Task: give the experimental result for Si3N4 (cubic spinel (gamma), Fd-3m, Z = 8, powder, quoted from earlier experiment).
Answer: unit cell volume 463.3 Å³, or 8.27 Å³ per atom

Task: give the experimental result for BaMo6S8 (R-3, hexagonal axes, 45 atoms per cell, 177 K, diffraction).
Answer: unit cell volume 879.1 Å³, or 19.53 Å³ per atom

Task: give the experimental result for Ag2MnFeF7 (Imma, Z = 4, powder).
Answer: unit cell volume 614.5 Å³, or 13.97 Å³ per atom

Task: give the experimental result for NbAlNi2 (Fm-3m, Z = 4).
Answer: unit cell volume 212.8 Å³, or 13.30 Å³ per atom

Task: give the experimental result for Rb2NaAlF6 (Fm-3m, Z = 4, single crystal, 293 K, single-crystal X-ray diffraction).
Answer: unit cell volume 569.9 Å³, or 14.25 Å³ per atom

Task: give the experimental result for K5In3F14 (chiolite type, P4/mnc, Z = 2).
Answer: unit cell volume 747.8 Å³, or 16.99 Å³ per atom

Q: What unit cell volume has been measured for EuCuAs (P63/mmc, Z = 2)?
A: 129.7 Å³, or 21.61 Å³ per atom.

Task: give the experimental result for C10H7MnN3O5 (P212121, 104 atoms per cell, 298 K, diffraction).
Answer: unit cell volume 1034 Å³, or 9.94 Å³ per atom

Task: give the experimental result for C4H5O2N4I (P-1, 32 atoms per cell, 150 K, diffraction).
Answer: unit cell volume 387.3 Å³, or 12.10 Å³ per atom

Q: What unit cell volume has been measured for BaB6 (CaB6 type, Pm-3m, 7 atoms per cell, X-ray diffraction)?
A: 78.4 Å³, or 11.20 Å³ per atom.

Task: give the experimental result for Ba2GdInTe5 (Cmc21, 36 atoms per cell, 153 K, diffraction).
Answer: unit cell volume 1271 Å³, or 35.32 Å³ per atom

Task: give the experimental result for BeAl2O4 (Pnma, Z = 4, diffraction).
Answer: unit cell volume 227 Å³, or 8.11 Å³ per atom

Q: What unit cell volume has been measured for Mo3Al (A15, Pm-3n, Z = 2)?
A: 121.3 Å³, or 15.16 Å³ per atom.

Task: give the experimental result for Lu (hcp, P63/mmc, 2 atoms per cell, X-ray diffraction).
Answer: unit cell volume 59.28 Å³, or 29.64 Å³ per atom

Task: give the experimental result for Rb3Sc2Cl9 (Cs3Tl2Cl9 type, R-3c, hexagonal axes, Z = 6, Guinier powder diffraction).
Answer: unit cell volume 2382 Å³, or 28.36 Å³ per atom

Q: What unit cell volume has been measured for NaIO2F2 (Cmcm, 24 atoms per cell, 293 K, diffraction)?
A: 370.4 Å³, or 15.43 Å³ per atom.

Q: What unit cell volume has been measured for Ca3GeO (Pm-3m, 5 atoms per cell, diffraction)?
A: 105.7 Å³, or 21.14 Å³ per atom.

Task: give the experimental result for KLu(MoO4)2 (orthorhombic layered, Pbcn, 48 atoms per cell, single crystal, 100 K, Pbcn setting, single-crystal XRD).
Answer: unit cell volume 717.6 Å³, or 14.95 Å³ per atom

Task: give the experimental result for Mn2Ti4O (Fe3W3C type (eta-carbide), Fd-3m, Z = 16).
Answer: unit cell volume 1439 Å³, or 12.85 Å³ per atom

Q: What unit cell volume has been measured for AgH6C6O4Cl (Cmcm, Z = 4, 78 K, diffraction)?
A: 737.8 Å³, or 10.25 Å³ per atom.

Task: give the experimental result for MnSiO3 (tetragonal garnet, I41/a, Z = 32, X-ray diffraction).
Answer: unit cell volume 1613 Å³, or 10.08 Å³ per atom

Q: What unit cell volume has been measured for Cs3TiF7 (P4/mbm, Z = 2, diffraction)?
A: 453.2 Å³, or 20.60 Å³ per atom.

Q: What unit cell volume has been measured for AgTlSe2 (P-31m, 24 atoms per cell, 298 K)?
A: 672.2 Å³, or 28.01 Å³ per atom.

Task: give the experimental result for CaO (face-centred cubic, Fm-3m, 8 atoms per cell).
Answer: unit cell volume 111.3 Å³, or 13.91 Å³ per atom